Crystal  Symmetry  System  Functional  Remark  Result  expt.
ZnMnTi2O6  R3  -  PBEsol+DMFT at 600 K  -  magnetic-ion PDOS normalized to the total DOS at the poorer DMFT gap edge (0 when the gap is absent or determined by a wide band) 0.0 %; average long-lived magnetic moment of the Mn atoms from DMFT 4.8 μB  -
CdI2-type H$_{2}$ZnO$_{2}$  -  free-standing 2D crystal, 1-layer slab  r2SCAN+D3(BJ)  -  cleaving energy 0.63 J m-2  -
rock-salt rubidium fluoride  No. 225  -  PBE0@PBE  -  calculated minimum direct band gap 8.745 eV  optical gap 9.5 eV (lowest absorption peak)
niobium monoarsenide (NbAs)  No. 109  (001) plane strained biaxially by +1%  PBEsol  -  softest optical mode frequency at q = 0 (negative if unstable) 143.1 cm-1  -
hexagonal niobium diboride  -  -  PBE  -  D$_{calc}$ 6.83 g cm⁻³; cohesion energy 7.23 eV/atom; Fermi-level density of states 0.35 per eV per atom  density 6.98 g/cm³ (hexagonal), cohesive energy 480.3 kcal/mol (derived from formation enthalpy at 298 K)
double perovskite Cs$_{2}$CuSbBr$_{6}$  -  -  HSEsol  -  atomic volume 31.7 Å³/atom  -
Hf3ZrO8  Amm2  +2% uniaxial strain along [001]  PBEsol  -  mean electronic dielectric constant ε$_{∞}$ 5.208; n$_{avg}$ (long-wavelength limit, mean over directions) 2.282  -
AgCd  No. 189  -  r2SCAN  -  calculated VBM–CBM gap 0.00 eV  AgCd (Pm-3m): band gap 0 eV (metallic, no gap)
KNa2CuO2  I4mm  -  HSE06  -  calculated VBM–CBM gap 3.28 eV  -
Zr5HgZn4  R-3m  -  r2SCAN  -  atomic volume 19.1 Å³/atom  -
InAlN$_{2}$  No. 160  (0001) plane strained biaxially by +1.6%  r2SCAN  -  reciprocal of the direction-averaged inverse hole effective mass 0.406 m₀; strain energy per atom 6.854 meV/atom; average in-plane normal stress (+ tensile, − compressive) 5.348 GPa  -
hawleyite (cadmium(II) sulfide)  -  -  r2SCAN  -  atomic volume 25.3 Å³/atom  volume 24.81 Å³/atom (diffraction)
In$_{2}$ScN$_{3}$  No. 164  -  PBE  -  calculated VBM–CBM gap 1.00 eV  -
SrNiSb  No. 187  -  PBEsol  -  Allen–Dynes logarithmic average frequency 11.6 meV; electron–phonon coupling constant times mean square phonon energy 61 meV²  -
titanium orthosilicate (TiSiO$_{4}$)  No. 65  -  PBEsol  doubtful  mean electronic dielectric constant ε$_{∞}$ 5.740; n$_{avg}$ (long-wavelength limit, mean over directions) 2.396  -
Ca$_{3}$In$_{2}$N$_{4}$  No. 12  -  r2SCAN  -  atomic volume 15.4 Å³/atom  -
PdRe$_{2}$O$_{8}$  No. 12  -  r2SCAN+rVV10  -  D$_{calc}$ 5.93 g cm⁻³; decomposition energy (negative if stable) 30 meV/atom; cohesion energy 5.36 eV/atom  -
PdAsS  P213  -  PBE  -  atomic volume 18.2 Å³/atom  volume 17.56 Å³/atom (diffraction)
TcBe$_{2}$  No. 194  -  r2SCAN  -  D$_{calc}$ 6.65 g cm⁻³; cohesion energy 5.04 eV/atom; Fermi-level density of states 0.39 per eV per atom  -
CsCl-type nickel monoaluminide  -  pressurized to 2.5 GPa  EAM (force field)  -  atomic volume 11.2 Å³/atom  NiAl (Pm-3m) at ambient pressure: volume 11.96 Å³/atom (diffraction)
MoSSe  No. 164  free-standing 2D crystal, 3L  PET-MAD-S 1.6+D3(BJ) (machine-learned potential)  -  cleaving energy 0.47 J m-2  -
Rb$_{2}$HfI$_{6}$  No. 225  -  r2SCAN+rVV10  -  formation enthalpy -1.38 eV/atom  -
fluorite-type PtGa2  Fm-3m  -  MACE-MPA-0 (machine-learned potential)  -  atomic volume 18.1 Å³/atom  volume 17.21 Å³/atom (diffraction)
HfSn$_{2}$O$_{4}$  No. 14  -  r2SCAN, averaged at 300 K  -  average hole effective mass 0.80 m₀  -